crystal	symmetry	case	theory	remark	result	measured
BaThP₂	R-3m	-	DFT-r2SCAN	-	energy of formation -1.59 eV per atom	-
B1 MgTe	-	element: Te	PBEsol, harmonic	-	lowest optical phonon at Γ (negative if imaginary) by PBEsol 156 cm⁻¹; highest phonon at Γ without the LO shift by PBEsol 156 cm⁻¹; lowest phonon among the waves that double the cell (negative if imaginary) by PBEsol 39 cm⁻¹; most imaginary phonon (negative, or 0 if there is none) by PBEsol 0 cm⁻¹; top of the phonon spectrum by PBEsol 281 cm⁻¹; mean phonon frequency by PBEsol 130 cm⁻¹	MgTe (phase not stated): zone-centre TO phonon 235 cm⁻¹ (300 K, Raman spectroscopy)
ZrAgAu₄	F-43m	-	MACE-MPA-0 (machine-learned potential)	without LO-TO splitting	top optical phonon 233 cm⁻¹	-
Ga3AlN4	Pm	Si on Al's site	DFT-HSE06	-	transition level below conduction band (+1/0) 0.04 eV	-
VO2	C2/m	-	r2SCAN+U	-	rms displacement along one axis at 298 K (V) 0.060 Å; rms displacement along one axis at 298 K (O) 0.078 Å	-
C₆H₈FeN₈O₂S₂	C2/c	-	r2SCAN+rVV10	-	field gradient Vzz (S) 21.2 ×10²¹ V/m²; field gradient's asymmetry (S) 0.11; quadrupole coupling size (S) 35.6 MHz; highest NQR line (S) 17.8 MHz	-
HfZr₂	Cmcm	-	DFT-r2SCAN	-	elastic constant (C11) 169 GPa; elastic constant (C12) 63.7 GPa; elastic constant (C13) 66.3 GPa; elastic constant (C22) 171 GPa; elastic constant (C23) 61.1 GPa; elastic constant (C33) 183 GPa	-
Ga2SbP	I-42d	P on Ga's site	r2SCAN with HSE06 band edges	-	unpaired electrons (charge +2) 0.00; unpaired electrons (charge +1) 1; unpaired electrons (charge 0) 0.00; unpaired electrons (charge -1) 1; unpaired electrons (charge -2) 0.00	-
Tm₂S₃	R-3c	at 300 K	DFT-r2SCAN	-	frequency below which heat is carried in 100 nm grains (50%) 55 cm-1; frequency below which heat is carried in 100 nm grains (90%) 126 cm-1	-
Sc₄AgGaAl₂	R-3m	(11-20) slab, terminated by Sc₄AgGaAl₂ over Sc₄AgGaAl₂	DFT-r2SCAN	-	outer atoms move out from slab middle (Sc) 0.01 Å; outer atoms move out from slab middle (Ga) -0.26 Å; outer atoms move out from slab middle (Al) 0.28 Å; outer atoms move out from slab middle (Ag) -0.13 Å	-
NbAs₂	C2/m	p-type carriers	r2SCAN + SOC	The undoped crystal's own electrons and holes change the coefficient by 10 μV/K or more up to 10²⁰ per cm³ at 300 K, up to 10²¹ at 600 K and up to 10²¹ at 900 K, and the second set's often at heavier doping and lower temperature too. Those values, of which some even have their sign reversed, hang on the overlap, and on giving electrons and holes the same relaxation time. r2SCAN can close a real gap. HSE06 gives these bands no gap	highest power factor over relaxation time (300 K) 7.2 ×10¹⁰ W/(m K² s); highest power factor over relaxation time (600 K) 20 ×10¹⁰ W/(m K² s); highest power factor over relaxation time (900 K) 26 ×10¹⁰ W/(m K² s)	-
pyrite-type PtBi₂	-	-	r2SCAN+rVV10	-	interband ε2 (0.5 eV) 63; interband ε2 (0.75 eV) 40; interband ε2 (1 eV) 41; interband ε2 (1.25 eV) 48; interband ε2 (1.5 eV) 43; interband ε2 (2 eV) 36	-
ZnAlSe2	P-3m1	-	r2SCAN+rVV10	-	energy of formation -0.76 eV per atom	-
Tl3Ce2PuS6	C2/m	-	r2SCAN+rVV10	-	energy above hull 0.0 meV/atom; cohesive energy 4.78 eV/atom; density 6.64 g/cm³	-
In₅Bi	R32	(10-10) slab, 6.6 Å film	HSE12s	doubtful: it includes the strain energy of another functional's geometry	surface energy 0.32 J/m²	-
ordered In₀.₈₇₅Al₀.₁₂₅As	F-43m	In-site vacancy (V_In), site 4a at 0 0 0	r2SCAN+rVV10 with HSE06 band edges	further charges may be stable	transition level above valence band (+1/-2) 0.60 eV; transition level below conduction band (+1/-2) 0.09 eV; transition level above valence band (-2/-3) 0.61 eV; transition level below conduction band (-2/-3) 0.08 eV	-
Y5RhIn4	P4/mmm	-	DFT-r2SCAN	-	nearest neighbours (Y–Rh) 2.97 Å; nearest neighbours (Y–In) 3.27 Å	-
CrNb₁₁N₆	Cm	-	DFT-r2SCAN	the magnetic order is undecided	net moment 0.00 μB per atom	-
(H₃O)ReO₄	P-1	-	DFT-HSE06	-	calculated least direct gap 5.62 eV; calculated band gap with spin-orbit coupling 5.57 eV; calculated least direct gap with spin-orbit coupling 5.59 eV	-
SrAlNbO₅	C2/c	-	r2SCAN + SOC	-	r2SCAN gap with the coupling 3.69 eV	-
K₂InGaO₄	I-4	-	DFT-HSE06	-	calculated band gap 3.83 eV	-
Co₂AgSn	P4/mmm	-	DFT (LDA)	-	net moment 0.27 μB per atom	-
amorphous Al0.7P0.3O1.8 on GaN	-	-	DFT-r2SCAN	a learned potential made the glass	insulator density 2.417 g/cm³; insulator's optical permittivity 2.249	-
L12 Ni₃Si(111) covered by cubic LaS(100)	-	-	r2SCAN+rVV10	-	work of separation 2.27 J/m²; shortest distance across 2.61 Å; contact potential -3.14 eV	-
ordered Mg₀.₅Zn₀.₅Se	Pna2₁	Al on the Mg site (Al_Mg)	DFT-HSE06	-	transition level above valence band (+1/0) 3.08 eV; transition level below conduction band (+1/0) 0.04 eV	-
thortveitite-type Sc₂Ge₂O₇	C2/m	O-site vacancy (V_O), site 2c at 0 0 0.5, in the growth that favours it most	r2SCAN with HSE06 band edges	further charges may be stable; The perfect crystal gains by a distortion that a defect or a carrier set off in another calculation, so it is probably unstable at 0 K, and these numbers are for the undistorted form	formation energy with Fermi level in mid gap 0.19 eV	-
Sb₂S₂Se	R-3m	at 1 GPa	r2SCANh	-	calculated smallest direct gap 0.998 eV	Sb2S2Se (alloy, Pnma): band gap 1.42 eV (film, optical transmission)
C₅H₁₆Cl₂MgO₉P₂	P-1	-	r2SCAN+rVV10	-	calculated band gap 5.08 eV	-
Ba2InSnO6	Fm-3m	-	DFT-r2SCAN	-	nearest neighbours (Sn–O) 2.05 Å; nearest neighbours (In–O) 2.14 Å; nearest neighbours (Ba–O) 2.97 Å	-
Zr₄AsN₂S	P-6m2	(11-20) slab, 5.1 Å film	PET-OMat-S (machine-learned potential)	-	surface energy 1.50 J/m²	-
Nb2Se3S	P3m1	-	r2SCAN+rVV10	-	electrons per atom (filled shells, Nb 4d) 4.0; electrons per atom (filled shells, Se 4p) 4.3; band centre from the Fermi level (filled shells, Se 4p) -2.97 eV; electrons per atom (filled shells, S 3p) 4.4; band centre from the Fermi level (filled shells, S 3p) -3.45 eV	-
Sc3Ir2In	P4/mmm	-	DFT-r2SCAN	-	mean Bader basin volume (Sc) 10.7 Å³; mean Bader basin volume (Ir) 25.0 Å³; mean Bader basin volume (In) 30.0 Å³	-